First-principles data

RbBaUI6 in P-31c, trigonal was studied in r2SCAN+U, where its enthalpy of formation equals -1.64 eV/atom.

Within r2SCAN, Zr2Si in I4/mcm is found to have a lowest energy change on exchanging the positions of two dissimilar atoms of 4.31 eV.

In the lab, YMgAg (P-62m) shows a volume of 23.37 Å³/atom (diffraction). YMgAg in P-62m, hexagonal was studied in r2SCAN, where its average volume per atom equals 23.5 A^3/atom.

Na3Am2(BO3)3 in Amm2, orthorhombic was studied in r2SCAN, where its magnetic moment per atom equals 0.00 μ_B/atom.

Within r2SCAN+rVV10, CsCaBiCl6 in P312, trigonal is found to have an electric field gradient Vzz at Cs of -2.24 ×10²¹ V/m², an asymmetry parameter η of the Cs EFG tensor of 0.00, a size of the Cs NMR quadrupolar coupling CQ of 0.185 MHz, a highest Cs NQR frequency of 0.040 MHz, an electric field gradient Vzz at Ca of 0.132 ×10²¹ V/m² and an asymmetry parameter η of the Ca EFG tensor of 0.00.

Holes in DyAuPb in F-43m was studied in HSE06, where its Seebeck coefficient at room temperature and a carrier concentration of 1e+18 cm⁻³ equals -14 μV K⁻¹, its Seebeck coefficient at room temperature and a carrier concentration of 1e+19 cm⁻³ equals 149 μV K⁻¹, its Seebeck coefficient at room temperature and a carrier concentration of 1e+20 cm⁻³ equals 108 μV K⁻¹ and its Seebeck coefficient at room temperature and a carrier concentration of 1e+21 cm⁻³ equals 25 μV K⁻¹.

Sc9In2GaN3 in P-3m1, trigonal was studied in LAK, where its density of states within about 0.4 eV of the Fermi energy equals 0.444 states/eV per atom.

Sr2Au4AlSn3 in P-4m2, tetragonal was studied in r2SCAN, where its interband contribution to ε2 at 3 eV equals 9.7 and its interband contribution to ε2 at 5 eV equals 5.7.

BaSbO2F in Cmcm, orthorhombic was studied in r2SCAN, where its electric field gradient Vzz at Ba equals -7.47 ×10²¹ V/m², its asymmetry parameter η of the Ba EFG tensor equals 0.48, its size of the Ba NMR quadrupolar coupling CQ equals 42.7 MHz, its highest Ba NQR frequency equals 22.1 MHz, its electric field gradient Vzz at Sb equals -34.6 ×10²¹ V/m² and its asymmetry parameter η of the Sb EFG tensor equals 0.22.

Within r2SCAN shifted to the HSE06 gap, Tl2TiO3 in Pnma, orthorhombic is found to have a long-wavelength refractive index of 2.27, a high-frequency dielectric constant ε∞ of 5.16, a refractive index n (λ = 589 nm) of 2.39, a long-wavelength Δn of 0.089, a birefringence at a wavelength of 589 nm of 0.103 and a Vd of 13.

ordered Sn0.4Ge0.6Se0.6Te0.4 in R-3m, rhombohedral was studied in PET-MAD-S 1.6 (machine-learned potential), where its average volume per atom equals 26.1 A^3/atom.

ordered CdCu2S1.5Se1.5 in P3m1, trigonal was studied in PET-MAD-S 1.6 (machine-learned potential), where its B0 equals 68 GPa.

When GeS (orthorhombic, Pnma) is measured, the formation enthalpy is -69 kJ/mol. germanium(II) sulfide (GeS) in R3m, rhombohedral was studied in r2SCAN+rVV10, where its enthalpy of formation equals -0.20 eV/atom.

NaHf2N3 in P-3m1, trigonal (+0.5% biaxial strain in the (0001) plane) was studied in PBEsol, where its E_strain equals 0.808 meV per atom and its ⟨σ∥⟩ (tension positive) equals 2.364 GPa.

Within r2SCAN, Dy4NiAl (311) in F-43m, cubic (no spin) is found to have a surface energy of 1.24 J m-2.

Pd4In3Sn in Im-3m was studied in r2SCAN, where its Pd 4d orbital occupancy per atom equals 9.4, its occupied Pd 4d band centre relative to EF equals -3.37 eV, its In 5s orbital occupancy per atom equals 1.0, its occupied In 5s band centre relative to EF equals -6.53 eV, its In 5p orbital occupancy per atom equals 2.1 and its occupied In 5p band centre relative to EF equals -3.99 eV.